First-principles data

MACE-MPA-0 (machine-learned potential) gives In3PbAl8 (space group P-3m1) (remark: doubtful: it relaxed to a cell whose proportions differ from the given one's by over 8%) an elastic constant C44 of 13.82 GPa, a highest zone-centre vibration of the computed cell of 256.5 cm⁻¹, an energy of mixing from InAl2 and PbAl2 in the P-3m1 structure of 5.973 meV/atom, a Poisson's ratio (Hill average) of 0.408, a longitudinal speed of sound in a polycrystal of 3.543 km/s and a transverse speed of sound in a polycrystal of 1.397 km/s.
DFT (LDA) predicts that zinc selenide has an elastic constant C44 of 42.73 GPa, a Poisson's ratio (Hill average) of 0.311, a longitudinal speed of sound in a polycrystal of 4.515 km/s, a transverse speed of sound in a polycrystal of 2.362 km/s and an elastic Debye temperature of 282.4 K. Measurements on it find a C44 of 39.84 GPa (cubic, single crystal, 300 K, ultrasonic), a Poisson's ratio of 0.298 (isotropic average of measured elastic constants), a longitudinal speed of sound of 4.58 km/s, a transverse speed of sound of 2.46 km/s and a Debye temperature of 271 K (calorimetric, extrapolated to 0 K).
PET-OMAD-S (machine-learned potential) gives rhombohedral bismuth (space group #166) an elastic constant C44 of 16.79 GPa, a Poisson's ratio (Hill average) of 0.316, a longitudinal speed of sound in a polycrystal of 2.300 km/s, a transverse speed of sound in a polycrystal of 1.193 km/s and an elastic Debye temperature of 122.2 K. Experimentally, Bi (R-3m) has a C44 of 11.3 GPa (single crystal, 293 K, ultrasonic), a Poisson's ratio of 0.33 (293 K, isotropic solid), a longitudinal speed of sound of 2.18 km/s (polycrystal, 293 K), a transverse speed of sound of 1.1 km/s (polycrystal, 293 K) and a Debye temperature of 120 K (compiled low-temperature limit).
PET-OMAD-S (machine-learned potential) predicts that VWN2 (space group #187) has an elastic constant C44 of 184.4 GPa, a Poisson's ratio (Hill average) of 0.260, a longitudinal speed of sound in a polycrystal of 7.119 km/s, a transverse speed of sound in a polycrystal of 4.056 km/s and an elastic Debye temperature of 638.3 K.